With r²SCAN+rVV10, we obtain for AgAuS (space group P21/m, monoclinic) (+1% biaxial strain parallel to (100)) an elastic strain energy of 0.876 meV atom⁻¹ and an average in-plane stress (tensile positive) of 0.638 GPa. With LDA, we obtain for RbBa2TaO5 (space group Immm, orthorhombic) (remark: doubtful) a harmonic mean of the directional hole effective masses of 3.123 mₑ. With r2SCAN, we obtain for Zr2TiNi3PdAs4 (space group Pm, monoclinic) a minimum Ni–As interatomic distance of 2.35 Å, a minimum Pd–As interatomic distance of 2.51 Å, a minimum Ti–As interatomic distance of 2.51 Å and a minimum Zr–As interatomic distance of 2.73 Å. As measured, MgSiN2 (Pna21) has a smallest direct gap of 6.35 eV (film, optical transmittance). As measured, MgSiN2 (wurtzite-type superstructure, orthorhombic, Pna21) has a band gap of 5.6 eV (powder, X-ray absorption and emission spectroscopy). With HSE06, we obtain for chalcopyrite MgSiN2 a calculated direct gap E_g^dir of 4.96 eV and a calculated band gap in the presence of spin-orbit coupling of 4.74 eV. With r2SCAN, we obtain for B_i diffusion in Ru a migration barrier E_m in the [0 0 1] direction of 1.75 eV and an upper-bound estimate of the three-dimensional migration energy barrier of 1.87 eV. Calculations on Ca6Cu2Ag (space group Immm, orthorhombic) with r2SCAN yield a mean Bader effective charge Q_B of Cu of -1.83 e and a mean Bader effective charge Q_B of Ag of -2.29 e. With r²SCAN+U, we obtain for MnSe3O9 (space group Cc, monoclinic) a minimum Se–O interatomic distance of 1.60 Å and a minimum Mn–O interatomic distance of 2.14 Å. With r²SCAN+rVV10, we obtain for PdSBr3 (space group C2/c) a calculated band gap of 0.27 eV. With r²SCAN + spin-orbit coupling, we obtain for RbNaLiBi (space group R3m, rhombohedral) an E_g (r2SCAN+SOC) of 0.00 eV. Calculations on Hf2MoAg (space group P4/mmm, tetragonal) with r2SCAN yield an Im ε_inter at ħω = 3 eV of 17 and an Im ε_inter at ħω = 5 eV of 11. Calculations on the TiV2C3 (131) surface (space group C2/m, monoclinic) with BEEF-vdW, on RPBE's structures yield a ΔE_ads of H* (DFT, BEEF-vdW) of -0.03 eV. Calculations on ScAsTe (space group Pnma, orthorhombic) with r²SCAN + spin-orbit coupling yield a VB spin splitting of 0.00 meV, a linear spin-splitting coefficient for holes of 0.00 eV Å, a SOC-induced conduction-band spin splitting of 0.00 meV and a spin-splitting coefficient α_CB of 0.00 eV Å. Calculations on ordered Mo0.25W0.75 (space group Immm, orthorhombic) with rev-vdW-DF2 yield a DOS within ~0.4 eV of E_F of 0.527 states/eV per atom. Calculations on mikasaite (Fe2(SO4)3) (300 K) with r²SCAN+U yield a third- to second-order force ratio F_3/F_2 in percent at classical thermal displacements of 14. With rev-vdW-DF2, we obtain for TlPbSe2 (space group Pmmn, orthorhombic) an atomic volume of 28.6 Å^3/atom. Calculations on Ba6PdCu (space group P-31c) with r2SCAN yield a copper site moment of -0.04 Bohr magnetons. With strained cells' stresses (r²SCAN+rVV10), we obtain for TlScSe2 (space group R-3m, rhombohedral) (temperature: 300, bands: hse06, carriers: electrons, doping: 19) a longitudinal elastic constant c_l (input to AMSET) of 90 GPa. With r²SCAN with HSE06 band edges, we obtain for S-site F in ordered MgSe0.5S0.5 (space group R-3m, rhombohedral) (growth conditions giving the lowest defect formation energy) a formation energy (E_F = E_g/2) of 0.48 eV. With r2SCAN, we obtain for HfZr2Pt2 (space group P4/mbm, tetragonal) a total DOS at the Fermi energy calculated with SOC of 0.99 per eV per atom and a cohesive energy with SOC of 6.42 eV per atom. Calculations on Tl4CdO3 (space group R-3m, rhombohedral) with HSE06 yield a calculated direct gap E_g^dir of 1.36 eV. Calculations on HfTi2Ga2 (space group P4/mbm, tetragonal) with r2SCAN yield a mean Bader effective charge Q_B of Hf of 0.65 e, a mean Bader effective charge Q_B of Ti of 1.05 e and a mean Bader effective charge Q_B of Ga of -1.38 e. Calculations on YNbF6 (space group P21/m, monoclinic) with r2SCAN yield an E_form of -3.76 eV per atom. With r2SCAN, we obtain for BiCuO3 (space group Pnma) a m_e* (DOS) of 5.1 mₑ, a conduction-band effective DOS at 300 K of 2.9e+20 cm⁻³, an energy separation to the next conduction band of 0.00 eV, a m_h of 3.1 mₑ, a DOS effective mass m*_DOS (holes) of 6.2 mₑ and an effective DOS N_v (T = 300 K) of 3.9e+20 cm⁻³. Calculations on ordered Cs2K0.5Na0.5Sb (space group P-6m2, hexagonal) with r²SCAN+rVV10 yield a m_e* (DOS) of 0.20 mₑ, a conduction-band effective DOS at 300 K of 2.2e+18 cm⁻³, an energy separation to the next conduction band of 1.45 eV, a m_h of 3.3 mₑ, a DOS effective mass m*_DOS (holes) of 5.7 mₑ and an effective DOS N_v (T = 300 K) of 3.4e+20 cm⁻³. With r²SCAN+rVV10, we obtain for IrSbSe4 (space group C2/m, monoclinic) (300 K) a median group speed of heat-carrying modes in the direction of poorest heat conduction of 0.76 km s⁻¹ and a median τ of heat-carrying phonons along the direction of lowest κ of 74 ps. Calculations on holes in AuBS2 (space group C2/c) with HSE06 + spin-orbit coupling yield a S (900 K, doping 1e+18 cm⁻³) of 656 uV/K, a S (900 K, doping 1e+19 cm⁻³) of 458 uV/K, a S (900 K, doping 1e+20 cm⁻³) of 264 uV/K and a S (900 K, doping 1e+21 cm⁻³) of 91 uV/K. Calculations on Li6ZnO4 (space group P42/nmc, tetragonal) with r2SCAN yield a m_e* (DOS) of 0.61 mₑ, a conduction-band effective DOS at 300 K of 1.2e+19 cm⁻³, an energy separation to the next conduction band of 1.20 eV, a m_h of 3.5 mₑ, a DOS effective mass m*_DOS (holes) of 3.9 mₑ and an effective DOS N_v (T = 300 K) of 2e+20 cm⁻³. Calculations on CaYIn (space group P63/mmc, hexagonal) with r2SCAN yield a hyperbolic bandwidth of 0.00 eV and an average interband contribution to Im(ε) in the 800–2500 nm range of 28. Calculations on the ordered ZnSe0.2S0.8 (001) surface (space group I-4m2, tetragonal) (outermost layer half a layer of Zn, subsurface S, Zn, S, Zn, S, Zn and Se, from the bulk band edges) with r2SCAN yield an E_vac − E_CBM of 3.29 eV. Calculations on YSi3 (space group I4/mmm, tetragonal) (300 K) with r2SCAN yield a third- to second-order force ratio F_3/F_2 in percent at classical thermal displacements of 21, a 4ph percentage of the scattering rate of heat-carrying modes of 7 and a percentage of κ_lat carried by phonon coherences of 8. Experiment gives Sr3Ag2 (R-3) a volume of 35.54 Å³/atom (diffraction). Calculations on Sr3Ag2 (space group R-3, rhombohedral) with r2SCAN yield an atomic volume of 35.8 Å^3/atom. With r2SCAN, we obtain for 2H-ScCuO2 (space group P63/mmc) a lowest zone-center optical phonon frequency (negative if imaginary) of 52.25 cm-1, a direction-averaged optical dielectric constant of 5.501, a directionally averaged long-wavelength refractive index of 2.345 and an optical anisotropy Δn (n_e − n_o) of -0.188.